First-principles data

SnTlIF₂ (space group P2₁/m) was studied in r2SCAN+rVV10 shifted to the HSE06 gap, where its n∞ equals 2.20, its ε∞ equals 4.84, its 589 nm refractive index equals 2.33, its static electronic birefringence equals 0.195, its birefringence at a wavelength of 589 nm equals 0.253 and its νd equals 12.

Hole-type charge carriers in yttrium trinitrate (space group P2₁/c) was studied in HSE06 with spin–orbit coupling (remark: The holes are so heavy that they may hop rather than move in bands, which the calculation assumes), where its (S²σ/τ)_max at room temperature equals 5.7 ×10¹⁰ W/(m K² s), its (S²σ/τ)_max at T = 600 K equals 5.9 ×10¹⁰ W/(m K² s) and its (S²σ/τ)_max at T = 900 K equals 5.5 ×10¹⁰ W/(m K² s).

Within r²SCAN, Ta₃HfBe₈ (space group Fmmm) is found to have a bulk elastic modulus of 166 GPa.

As measured, MgTe (P63mc) has a band gap of 3.49 eV (β, wurtzite, direct). wurtzite magnesium telluride was studied in HSEsol, where its computed bandgap energy equals 3.28 eV.

Within r²SCAN, Al₃RuMn (space group P4mm) is found to have a largest atomic magnetic moment of 3.42 μ_B, a volume magnetization μ0M of 0.21 T, a magnitude of the spin polarization at the Fermi level of 15 % and an energy of the lowest non-ferromagnetic order relative to the ferromagnetic state of -14 meV per magnetic atom.

Within SevenNet-0+D3(BJ) (machine-learned potential), GaBaSb (space group P3m1) (remark: doubtful: it relaxed to a cell whose proportions differ from the given one's by over 8%) is found to have a G_Hill of 8.20 GPa, an E_Hill of 22.78 GPa, a c11 of 47.96 GPa, a c12 of 33.42 GPa, a c13 of 28.80 GPa and a c33 of 35.59 GPa.

Sr3Cu2In3 (space group C2/m) was studied in r²SCAN, where its Sr 4d projected DOS at the Fermi level (states/eV per Sr atom) equals 0.40, its Cu 3d projected DOS at the Fermi level (states/eV per Cu atom) equals 0.099, its In 5s projected DOS at the Fermi level (states/eV per In atom) equals 0.035 and its In 5p projected DOS at the Fermi level (states/eV per In atom) equals 0.66.

Within r²SCAN, Li6Mg (space group R-3) is found to have a bulk elastic modulus of 16 GPa.

In experiments on Cu3Ge (ε1, orthorhombic, Pmmn), the work function is 4.47 eV (film, epitaxial on c-plane sapphire, average, calibrated against HOPG, KPFM). Within r²SCAN, an epsilon1-tricopper germanide(010) slab (space group Pmmn) (half a plane of Cu termination above CuGe) is found to have an electron work function of 4.55 eV.

Within HSE, an Ag interstitial (Agᵢ) in β-gallium sesquioxide (space group C2/m) is found to have a ZPL (e⁻ capture at q = +2) of 3.26 eV, a lattice relaxation energy for electron capture by the +2 charge state of 0.87 eV, a luminescence band maximum for radiative capture of an electron by the defect with charge +2 of 2.40 eV and an emission bandwidth at room temperature for electron capture by a center of charge +2 of 0.62 eV.

RuLi₆H₈ (space group Fm3̄m) was studied in r²SCAN, where its 4d-projected electron count per Ru site in the occupied bands equals 7.7, its occupied Ru 4d band centre relative to the VBM equals -1.42 eV, its 1s-projected electron count per H site in the occupied bands equals 1.4 and its occupied H 1s band centre relative to the VBM equals -3.42 eV.

NbCs₂SeS₂ (space group C2/m) was studied in HSE, where its computed Eg^dir equals 2.07 eV and its computed band gap with SOC equals 1.82 eV.

The (120) surface of Nb2Ni3Se8 (space group Pbam) (no spin) was studied in r²SCAN (remark: may be polar), where its surface energy σ equals 0.26 J m-2.

Within r²SCAN, MgZnSb2O7 (space group C2) is found to have an average volume per atom of 13.8 Å³/atom.

In₂NiLi₃O₆ (space group C2/m) was studied in r2SCAN+U, where its hole effective mass along [010] equals 1.2 m₀ and its hole effective mass at 14 degrees from the direction perpendicular to the ab plane equals 2.1 m₀.

A chemically disordered alloy of Pt₀.₅₀₈Au₀.₄₉₂ (space group Fm3̄m) was studied in r²SCAN, where its average volume per atom equals 16.3 Å³/atom.

Hole-type charge carriers in ScCuCaSeS₂ (space group Cmcm) was studied in r2SCAN with spin–orbit coupling (remark: The undoped crystal's own electrons and holes change the coefficient by 10 μV/K or more up to 10¹⁸ per cm³ at 900 K, and the second set's often at heavier doping and lower temperature too. Those values hang on the gap, and on giving electrons and holes the same relaxation time. r2SCAN usually makes a gap too narrow. HSE06 gives these bands a gap of 1.64 eV), where its (S²σ/τ)_max at room temperature equals 11 ×10¹⁰ W/(m K² s), its (S²σ/τ)_max at T = 600 K equals 29 ×10¹⁰ W/(m K² s) and its (S²σ/τ)_max at T = 900 K equals 42 ×10¹⁰ W/(m K² s).

Within r²SCAN, ScZrFeCo (space group F-43m) is found to have a λ at the reflectance dip of 510 nm and a reflectance at the dip of 47 %.

Within HSE, TiPdSe₂ (space group P2₁/c) is found to have a computed bandgap energy of 0.46 eV.

Within r2SCAN+rVV10, TlBaNbS4 (space group Pnma) is found to have an enthalpy of formation of -1.41 eV/atom.

Measurements on PbTe (Fm-3m) find a formation enthalpy of -70.71 kJ/mol. B1 lead monotelluride was studied in optB88-vdW, where its enthalpy of formation equals -0.41 eV/atom.

AlGa₅Mn₆ (space group Cmmm) was studied in r²SCAN, where its elastic constant C44 equals 89.9 GPa, its elastic constant C55 equals 90.4 GPa and its elastic constant C66 equals 74.6 GPa.

C₉H₁₃ClN₂O₅ (space group P1̄) was studied in HSE, where its computed bandgap energy equals 4.05 eV.

Within r2SCAN with HSE06 band edges, Sr on the Ba site (Sr_Ba) in ordered Ba₀.₂₅Sr₀.₇₅F₂ (space group Pm3̄m) (remark: Its formation energy is below zero at every Fermi level, so either the crystal takes up this defect in bulk, or a competing phase that would limit it isn't listed) is found to have a (+/0) level relative to the valence band maximum of 1.77 eV and a (+/0) level's depth below the conduction band minimum of 6.86 eV.

Al₂Ga₂Ag (space group R3̄m) was studied in r²SCAN, where its computed bandgap energy equals 0.00 eV.

a ScAlN₂ (110) [wurtzite (10-10)]/Bi₁₂SiO₂₀ (110) junction was studied in r2SCAN+rVV10 with HSE06 band edges, where its hole barrier from ScAlN₂ into Bi₁₂SiO₂₀ equals 1.09 eV and its electron barrier from Bi₁₂SiO₂₀ into ScAlN₂ equals 1.93 eV.

CuHfSiP (space group P4/nmm) was studied in r²SCAN, where its density of electronic states at εF equals 0.14 per eV per atom.

In experiments on unstrained MnCu4In (P63mc), the ordered moment is 4.5 μB (for Mn, at 22 K, by neutron diffraction). Within r2SCAN+rVV10, MnCu4In (space group F-43m) (+3% uniaxial strain along [110], other dimensions held) is found to have a mean density of states in a window of roughly ±0.2 eV centred on EF of 0.328 states/eV per atom, a spin polarisation of the electronic states near the Fermi level of 22.95 %, a largest atomic spin magnetic moment of 4.313 μ_B, an energy difference ΔE with respect to the unstrained lattice of 7.320 meV/atom and a stress along the uniaxial loading direction (positive for tension) of 5.617 GPa.

Within HSE, Pd₄Os₂Ru (space group C2/m) is found to have an enthalpy of formation of 0.20 eV/atom.

ordered SrGa₃.₅Al₀.₅ (space group P4̄m2) was studied in r²SCAN, where its Sr 4d projected DOS at the Fermi level (states/eV per Sr atom) equals 0.13, its Ga 4s projected DOS at the Fermi level (states/eV per Ga atom) equals 0.034, its Ga 4p projected DOS at the Fermi level (states/eV per Ga atom) equals 0.15 and its Al 3p projected DOS at the Fermi level (states/eV per Al atom) equals 0.13.

The 119Sn Mössbauer spectrum of K3Mn2SnCl9 (space group P-3m1) was studied in r2SCAN+rVV10, where its isomeric shift of Sn referred to CaSnO₃ or SnO₂ equals 4.33 mm/s, its tin quadrupole splitting Δ equals 0.20 mm/s, its EFG Vzz (Sn) equals -2.36 ×10²¹ V/m² and its η of the EFG at Sn equals 0.00.

Within HSE, BiSr₄O₇ (space group P2₁) is found to have a largest absolute integrated magnetization in any O atomic sphere of 0.85 μ_B.